At the r²SCAN level, bcc Ta shows a relative variation of the superconducting energy gap Δ of 27 %, a London penetration length of 32 nm, a superconducting coherence length of 47 nm, an electronic specific heat coefficient γ including electron-phonon enhancement of 5.8 mJ/(K² mol of formula units), a spin-summed Fermi-level DOS of 1.22 per eV per atom and a Drude plasma frequency of 8.9 eV. Measurements on it find a Sommerfeld coefficient of 5.9 mJ/(mol K²) (bcc) and a plasma energy of 7.2 eV (295 K, Drude fit).